First-principles data

- NpHICl [R3m, No. 160]: r2SCAN+rVV10 distance to the convex hull 2 meV atom⁻¹, atomisation energy per atom 4.06 eV/atom, density 6.75 g/cm³, energy of formation including the spin-orbit interaction -1.496 eV/atom
- PaRhSbH [P3m1]: DFT (r2SCAN) distance to the convex hull 5 meV atom⁻¹, atomisation energy per atom 4.92 eV/atom, density 10.95 g/cm³, energy of formation including the spin-orbit interaction -0.755 eV/atom
- AgMg2GaSe4 [I-42m, No. 121]: r2SCAN+rVV10 distance to the convex hull 17 meV atom⁻¹, atomisation energy per atom 3.56 eV/atom, density 4.46 g/cm³
- Cs3Pm2DySe6 [C2/m, No. 12]: r2SCAN+rVV10 (remark: 4f levels left out) distance to the convex hull 3 meV atom⁻¹, density 5.55 g/cm³
- TeO2 [C2, No. 5]: DFT (r2SCAN) distance to the convex hull 35 meV atom⁻¹, atomisation energy per atom 3.67 eV/atom, density 5.55 g/cm³, energy of formation including the spin-orbit interaction -1.004 eV/atom; vs experiment: TeO2 (P41212): cohesive energy 3.57 eV per atom (heats of formation), formation enthalpy -322.7 kJ/mol; TeO2 (paratellurite, P41212): density 5.9 g/cm³ (single crystal, 293 K)
- BaGa2Br6 [R3, No. 146]: r2SCAN+rVV10 distance to the convex hull 36 meV atom⁻¹, atomisation energy per atom 3.29 eV/atom, density 3.96 g/cm³
- K3Ag3HgCl8 [R-3m, No. 166]: r2SCAN+rVV10 distance to the convex hull 40 meV atom⁻¹, atomisation energy per atom 2.89 eV/atom, density 3.91 g/cm³, energy of formation including the spin-orbit interaction -1.323 eV/atom
- CH2CoO3 [R-3]: r2SCAN+U+rVV10 distance to the convex hull 87 meV atom⁻¹, density 2.70 g/cm³